{"compound": "Y3Ag4Sn2Si2", "space_group": "Immm", "method": "r²SCAN", "calculated band gap [eV]": 0.0}
{"compound": "NbS8P2", "space_group": "Cmce, #64", "method": "r²SCAN+rVV10", "calculated least direct gap [eV]": 1.62}
{"compound": "Nb2TaC2", "space_group": "Immm, #71", "method": "r²SCAN", "mean Bader charge (Ta) [e]": 1.24, "mean Bader charge (Nb) [e]": 1.35, "mean Bader charge (C) [e]": -1.96}
{"compound": "Sn5AgAs4", "space_group": "I4/mmm, #139", "method": "r²SCAN", "reflectance (450 nm) [%]": 77, "reflectance (550 nm) [%]": 75, "reflectance (633 nm) [%]": 73, "reflectance (650 nm) [%]": 72}
{"compound": "PdAcI", "space_group": "R-3m, #166", "method": "r²SCAN+rVV10", "volume [Å³ per atom]": 35}
{"compound": "Al3IrV12", "space_group": "Pmmm, #47", "method": "r²SCAN", "remark": "With all its spins parallel, the crystal lies 1.9 meV per spin above this order in r2SCAN, which is far less than in the model. So its spins don't follow the model, and none of these values can be relied on", "Curie Weiss temperature [K]": -23}
{"compound": "ZrSiO4", "space_group": "I41/amd", "system": "W migration by the interstitial mechanism, zircon-type, charge +2, unpaired electrons: 2", "method": "r²SCAN", "remark": "If the spin changes on the way, to 0 unpaired electrons, the barrier in r2SCAN could be as low as 0.99 eV; If the spin changes on the way, to 0 unpaired electrons, the barrier in HSE06 could be as low as 1.05 eV", "migration barrier (along [0 0 1]) [eV]": 1.16, "upper bound on the migration barrier (in all three dimensions) [eV]": 3.51}
{"compound": "TbRbSe2", "space_group": "R-3m, #166", "method": "r²SCAN+rVV10", "volume [Å³ per atom]": 30, "observed": "volume 30.37 Å³/atom (153 K, diffraction)"}
{"compound": "Ca4LiF10", "space_group": "C2/m, #12", "method": "HSE", "sizes of the largest moments within atomic spheres (F) [μB]": 0.48}
{"compound": "ZnSc", "space_group": "Pnma, #62", "method": "r²SCAN", "resistivity times mean free path along worst axis [×10⁻¹⁶ Ω m²]": 36.3, "spin polarisation of current [%]": -13}
{"compound": "PtNa2Se2", "space_group": "Cmc21, #36", "system": "calculated at 300 K", "method": "r²SCAN", "median free path (heat carriers) [nm]": 11, "median speed (heat carriers) [km/s]": 2.1, "median lifetime (heat carriers) [ps]": 4.6}
{"compound": "Pd2Ca2Sr3", "space_group": "C2/m, #12", "method": "r²SCAN", "width of hyperbolic range [eV]": 0.00, "mean interband ε2 from 800 to 2500 nm": 37}